First-principles data

* SrLaIn in P63/mmc, hexagonal: DFT-r2SCAN reflectance (450 nm) 48 %, reflectance (550 nm) 54 %, reflectance (633 nm) 59 %, reflectance (650 nm) 58 %
* Tl3YU2Se6 in C2/m, monoclinic: DFT-HSE06 calculated least direct gap 1.45 eV
* amorphous Hf53Zr47 oxynitride with 25% N: DFT-r2SCAN (remark: a learned potential made the glass) static dielectric constant 26.656
* LaNbO4 in I41/amd: DFT-HSE06 calculated smallest direct gap 5.836 eV [measured: LaNbO4 (C2/c): optical gap 4.35 eV (from a fit that allows for excitons, at an unstated temperature, by diffuse reflectance, on a powder)]
* Ca2ZnPN in P21/m, monoclinic, conduction electrons: r²SCAN + SOC (remark: The undoped crystal's own electrons and holes change the coefficient by 10 μV/K or more up to 10¹⁸ per cm³ at 900 K, and the second set's often at heavier doping and lower temperature too. Those values hang on the gap, and on giving electrons and holes the same relaxation time. r2SCAN usually makes a gap too narrow. HSE06 gives these bands a gap of 1.69 eV) highest power factor over relaxation time (300 K) 19 ×10¹⁰ W/(m K² s), highest power factor over relaxation time (600 K) 40 ×10¹⁰ W/(m K² s), highest power factor over relaxation time (900 K) 54 ×10¹⁰ W/(m K² s)
* TlMnRhSe3 in Cmcm, orthorhombic: DFT-r2SCAN sizes of spin moments (with spin-orbit coupling, Mn) 3.88 μB
* BaSr2Ga2Si2 in Immm, orthorhombic: r²SCAN+SOC calculated band gap 0.0 eV
* Sc4Pd2PtZn in R-3m, rhombohedral: DFT-r2SCAN states at Fermi level with spin-orbit coupling 0.69 per eV per atom
* NiCd3O4 in Pmmm, orthorhombic: PET-OMat-S (machine-learned potential) highest zone-centre vibration of the computed cell 486.8 cm⁻¹
* La3Pt4 in R-3: DFT-r2SCAN elastic constant (C11) 123 GPa, elastic constant (C12) 79.6 GPa, elastic constant (C13) 83.9 GPa, elastic constant (C33) 142 GPa, elastic constant (C44) 26.9 GPa, elastic constant (C14) 1.4 GPa
* Cu4TiSe4 in I-42m, tetragonal: r²SCAN + SOC (remark: The undoped crystal's own electrons and holes change the coefficient by 10 μV/K or more up to 10¹⁸ per cm³ at 900 K, and the second set's often at heavier doping and lower temperature too. Those values hang on the gap, and on giving electrons and holes the same relaxation time. r2SCAN usually makes a gap too narrow. HSE06 gives these bands a gap of 2.05 eV) undoped conductivity over relaxation time (a, 900 K) 0.0032 ×10¹⁸ per Ω m s, undoped conductivity over relaxation time (c, 900 K) 0.0033 ×10¹⁸ per Ω m s
* α-zirconium, T = 600 K: DFT-r2SCAN cubic forces at classical thermal displacements percent of harmonic 22, four phonon percent of heat carrying phonons scattering 8, tunnelling percent of conductivity 2
* Ti4SiC2 in Cmcm, orthorhombic: linear response in r²SCAN electron-phonon coupling λ 0.31
* NbNiGa in P63/mmc: DFT-r2SCAN field gradient Vzz (Nb) -13.6 ×10²¹ V/m², field gradient's asymmetry (Nb) 0.00, quadrupole coupling size (Nb) 105 MHz, highest NQR line (Nb) 17.5 MHz, field gradient Vzz (Ni) 0.72 ×10²¹ V/m², field gradient's asymmetry (Ni) 0.00
* Li2RuF6 in P42/mnm, 99Ru Mössbauer spectrum: DFT-r2SCAN isomer shift against Ru metal (Ru) -0.32 mm/s, quadrupole coupling (Ru) 1.74 mm/s, field gradient Vzz (Ru) 22.5 ×10²¹ V/m², field gradient's asymmetry (Ru) 0.13
* CuCdGaS3 in Cm: r²SCAN+rVV10 lattice thermal conductivity along a at 300 K by the Boltzmann equation in r2SCAN 5.65 W/(m K), lattice thermal conductivity along b at 300 K by the Boltzmann equation in r2SCAN 7.38 W/(m K), lattice thermal conductivity along c at 300 K by the Boltzmann equation in r2SCAN 5.31 W/(m K), free path beyond which half of the heat is carried at 300 K by the Boltzmann equation in r2SCAN 110.6 nm, mean lattice thermal conductivity with one isotope of each element at 300 K by the Boltzmann equation in r2SCAN 6.31 W/(m K), share of the heat-carrying phonons' scattering that is by four-phonon collisions at 300 K by the Boltzmann equation in r2SCAN 20.0 %
* HgSnTeO6 in P-31c, trigonal: DFT-r2SCAN hole mass (in the ab plane) 1.6 m_e, hole mass (along c) 1.1 m_e
* Sr6TiSi5O18 in C2, monoclinic: r²SCAN+rVV10 density 3.69 g/cm³, energy above competing phases 37 meV/atom, cohesive energy 6.38 eV/atom
* PtAuAg2 in C2/m, (010) surface, 5.6 Å film: DFT-r2SCAN (remark: doubtful) work function 4.5 eV
* ordered CuAlSe0.5S1.5 in C2, monoclinic: DFT-r2SCAN electrons per atom (filled shells, Cu 3d) 9.8, band centre from the valence band top (filled shells, Cu 3d) -1.57 eV, electrons per atom (filled shells, Al 3p) 1.6, electrons per atom (filled shells, Se 4p) 4.8, band centre from the valence band top (filled shells, Se 4p) -3.62 eV, electrons per atom (filled shells, S 3p) 4.8
* CuIrF6 in P-1, triclinic: DFT-r2SCAN electron effective mass 4.90 m_e
* Ca2Sn3 in P4/mbm, tetragonal: DFT-r2SCAN interband ε2 (0.5 eV) 40, interband ε2 (0.75 eV) 26, interband ε2 (1 eV) 26, interband ε2 (1.25 eV) 28, interband ε2 (1.5 eV) 31, interband ε2 (2 eV) 17
* K2PdAs2(010) slab in Cmcm, orthorhombic, top layer K, then 2 As, from the bulk band edges: DFT-HSE06 surface electron affinity 0.9 eV
* Sr3Sc2IrO9 in P-3m1, trigonal: DFT-r2SCAN electrons per atom (filled shells, Sc 3d) 1.3, band centre from the valence band top (filled shells, Sc 3d) -2.60 eV, electrons per atom (filled shells, Ir 5d) 6.0, band centre from the valence band top (filled shells, Ir 5d) -5.25 eV, electrons per atom (filled shells, O 2p) 5.0, band centre from the valence band top (filled shells, O 2p) -2.35 eV